Simulation summary

Formula, Space group, Case, Functional, Remark, Result, measured
Ti₆SnBi, Amm2, -, r2SCAN meta-GGA, -, shortest Ti–Ti bond length 2.69 Å; Ti–Bi nearest-neighbor distance 2.87 Å; Ti–Sn nearest-neighbor distance 2.87 Å, -
C₁₃H₁₀ClN₃OS, P1̄, -, HSE06 hybrid DFT, -, theoretical energy band gap 3.7 eV, -
ordered Mg₀.₅Cd₀.₅O, R3̄m, -, r2SCAN meta-GGA, -, Vzz(O) 1.10 ×10²¹ V/m²; quadrupole asymmetry parameter for oxygen 0.00; O quadrupolar coupling magnitude 0.681 MHz; highest nuclear quadrupole resonance frequency of oxygen 0.204 MHz, -
Pt₂Ni₂AgRu₃, P1, -, SG4, doubtful: it includes the strain energy of another functional's geometry, energy per atom referenced to the I4mm atomic arrangement -30.17 meV/atom, -
La3BiO4Se3, Amm2, -, r2SCAN meta-GGA, has imaginary modes, "minimum phonon frequency (negative if imaginary) -16 1/cm; max. phonon frequency 509 1/cm; ωLO,max at Γ 499 1/cm", -
ScAuIn, P-62m, -, BLYP, -, theoretical energy band gap 0.0 eV, -
AgCuCdSiS₄, I4̄, aluminum incorporated on the silicon sublattice (Al_Si), DD-RSH-CAM, -, (−/0) defect level above the top of the valence band 1.09 eV; (−/0) defect level below the bottom of the conduction band 1.62 eV, -
fcc scandium, -, -, r2SCAN meta-GGA, -, magnetic moment 0.9 μB/atom, -
AgCuCdGeSe₄, I4̄, -, r2SCAN + spin-orbit coupling, "The undoped crystal's own electrons and holes change the coefficient by 10 μV/K or more up to 10¹⁸ per cm³ at 300 K, up to 10¹⁹ at 600 K and up to 10²⁰ at 900 K, and the second set's often at heavier doping and lower temperature too. Those values, of which some even have their sign reversed, hang on the gap, and on giving electrons and holes the same relaxation time. r2SCAN usually makes a gap too narrow. HSE06 gives these bands a gap of 0.76 eV", relaxation-time-normalized electrical conductivity of the undoped crystal parallel to the a axis at 300 K 0.11 ×10¹⁸ per Ω m s; relaxation-time-normalized electrical conductivity of the undoped crystal parallel to the a axis at 600 K 0.75 ×10¹⁸ per Ω m s; relaxation-time-normalized electrical conductivity of the undoped crystal parallel to the a axis at 900 K 1.9 ×10¹⁸ per Ω m s; ratio of c-axis electrical conductivity to relaxation time at 300 K without doping 0.094 ×10¹⁸ per Ω m s; ratio of c-axis electrical conductivity to relaxation time at 600 K without doping 0.71 ×10¹⁸ per Ω m s; ratio of c-axis electrical conductivity to relaxation time at 900 K without doping 1.8 ×10¹⁸ per Ω m s, -
Ag2S, P212121, -, HSE06 hybrid DFT, -, theoretical energy band gap 0.2 eV, "Ag2S (monoclinic phase I (distorted anti-PbCl2 type), P21/c): band gap 0.9 eV (synchrotron IR transmission)"
InAsS₄, I4̄, "fluorine incorporated on the sulfur sublattice (F_S), growth conditions giving the lowest defect formation energy", r2SCAN+rVV10 with HSE06 band edges, -, formation energy for EF in the middle of the band gap 1.23 eV, -
TiNiBi, Pmma, -, r2SCAN+rVV10, -, Im ε_inter at ħω = 3 eV 16; Im ε_inter at ħω = 5 eV 7.8, -